Computed values

- Cu2Mg3Sr [P6/mmm, No. 191]: r2SCAN (remark: metallic, and in good metals electrons carry most of the heat) Pugh's ductility index (B/G) 1.92, longitudinal sound velocity vL 4.58 km/s, transverse sound velocity 2.54 km/s, Debye-averaged speed of sound 2.83 km/s, Debye temp. 300 K, minimum phonon thermal conductivity 0.68 W/m-K
- InAu3Ca4 [Pmmm, No. 47]: r2SCAN (remark: metallic, and in good metals electrons carry most of the heat) Pugh's ductility index (B/G) 2.15, longitudinal sound velocity vL 3.35 km/s, transverse sound velocity 1.79 km/s, Debye-averaged speed of sound 2.00 km/s, Debye temp. 205 K, minimum phonon thermal conductivity 0.46 W/m-K
- stannite-type HgCu2GeS4: r2SCAN Pugh's ductility index (B/G) 2.64, longitudinal sound velocity vL 4.57 km/s, transverse sound velocity 2.30 km/s, Debye-averaged speed of sound 2.58 km/s, Debye temp. 283 K, minimum phonon thermal conductivity 0.69 W/m-K
- NbN [I41md]: r2SCAN Pugh's ductility index (B/G) 1.35, longitudinal sound velocity vL 8.97 km/s, transverse sound velocity 5.47 km/s, Debye-averaged speed of sound 6.05 km/s, Debye temp. 813 K, minimum phonon thermal conductivity 2.3 W/m-K; vs expt.: NbN (hexagonal epsilon-NbN, P63/mmc): longitudinal speed of sound 8.77 km/s (ceramic, 300 K, ultrasonic interferometry), transverse speed of sound 4.91 km/s (ceramic, 300 K, ultrasonic interferometry), Debye temperature 738 K (ceramic, 300 K, from elastic constants, ultrasonic interferometry)